Computed values

formula; symmetry; system; theory; remark; result; experimental value
Ra2ScO3F; #107; -; r²SCAN; -; theoretical Eg 4.07 eV; -
Mg-Pt-Zn compound MgPtZn2; #139; -; PBEsol+SOC; -; "free-carrier plasma frequency 6.4 eV; rms electron speed at EF 1.00 ×10⁶ m/s; electron–phonon coupling-weighted log-average phonon energy ħω_log 12 meV; ħω̄_2 16 meV; λ⟨(ħω)²⟩ 69 meV²; energy below which phonons contribute 50% of the EPC constant λ 11 meV"; -
Pd5PbP (palladium lead phosphide); #123; -; r²SCAN; -; "L* 82; color coordinate a* -1; color parameter b* 5; C* value in CIELAB color space 5"; -
Mg2AlTaN4 (magnesium aluminum tantalum nitride); #31; -; HSE; -; "optical dielectric constant 4.62; RI 2.15; birefringence 0.126; optical reflectivity at photon energies below Eg 0.133; electronic polarizability 12.9 Å³ per formula unit"; -
Ba2IrZnO6 (barium iridium zinc oxide); #225; -; SCAN+rVV10; not the ground state; magnetization M 0.30 μ_B/atom; -
LaNi2Si2 (lanthanum nickel silicide); #139; V_Si×, silicon-rich environment; r²SCAN; -; formation enthalpy 2.19 eV; -
magnesium metagermanate; #146; (0001) biaxial strain, ε = -3.6%; HSE; -; theoretical Eg 4.99 eV; unstrained MgGeO3 (Pbca): optical gap = 5.68 eV (polycrystal, 295 K, diffuse reflectance)
Ce6Si4S17; #2; -; BLYP; -; magnetization M 0.04 μ_B/atom; -
Ba2MgH6 (barium magnesium hydride); #164; -; r²SCAN; -; "principal EFG component Vzz at the Ba site -4.18 ×10²¹ V/m²; EFG asymmetry parameter η at the Ba site 0.00; absolute value of eQV_zz/h at the barium nucleus 23.8 MHz; highest zero-field quadrupole resonance frequency of the Ba nuclei 11.9 MHz; principal EFG component Vzz at the Mg site 0.79 ×10²¹ V/m²; EFG asymmetry parameter η at the Mg site 0.00"; -
hafnium orthosilicate; #141; B_Si–N_O complex; r²SCAN; B_Si–N_O(+1) has rearranged away from the named sites; "charge-state transition level (3+/+) referenced to the VBM 0.86 eV; charge-state transition level (+/-) referenced to the VBM 1.64 eV"; -
MnNb2S6 (manganese niobium sulfide); #12; -; r²SCAN; With all its spins parallel, the crystal lies 34 meV per spin above this order in r2SCAN+rVV10, which is far less than in the model. So its spins don't follow the model, and none of these values can be relied on; ⟨μ_spin(Mn)⟩ including induced moments 2.97 Bohr magnetons; -
Y3CSe; #15; -; r²SCAN; -; heat of formation -1.07 eV per atom; -